compound; space group; system; method; volume [A^3/atom]; measured
LaLuGa₂O₆; R32, No. 155; -; PBEsol; 11.2; -
RbPdU2S4; Cmcm; -; r2SCAN; 24.5; -
AgInRuH₆; P312, No. 149; -; MACE-MPA-0 (machine-learned potential); 10.2; -
Cu₂GaTe₂S; Cc, No. 9; -; r2SCAN; 23.4; -
O1-NiO₂; -; -; r2SCAN+rVV10; 9.6; -
half-Heusler TiIrAs; -; -; r2SCAN; 17.1; -
Gd16Ir4In4O; F-43m; -; r2SCAN; 25.9; -
Ta₂Mo₅; R3̄m, No. 166; +1% biaxial strain in the (10-10) plane; PBEsol; 16.1; -
K₂Cu₂USe₄; C2/m, No. 12; -; r2SCAN+rVV10; 24.5; -
Co₂Pt₃O₈; P4₃32, No. 212; -; r2SCAN; 11.7; -
C₄H₅N₃O₅; P1̄, No. 2; at 3 GPa; r2SCAN+D3(BJ); 8.3; C4H5N3O5 (P-1) at ambient pressure: volume = 9.84 Å³/atom (170 K, diffraction)
AlTa4S8; P63/mmc; -; r2SCAN; 17.9; -
VCo₃Pd₂; C2/m, No. 12; -; PET-OMat-S (machine-learned potential); 12.6; -
YTi0.5Al0.5O3; Pnma; random alloy; r2SCAN+U; 10.9; -
ordered Y₂Si₂.₅Ge₀.₅; C2/m, No. 12; +0.5% uniaxial strain along [001]; PBEsol; 19.7; -
Hf2SnSe6; C2/m; -; r2SCAN+rVV10; 26.3; -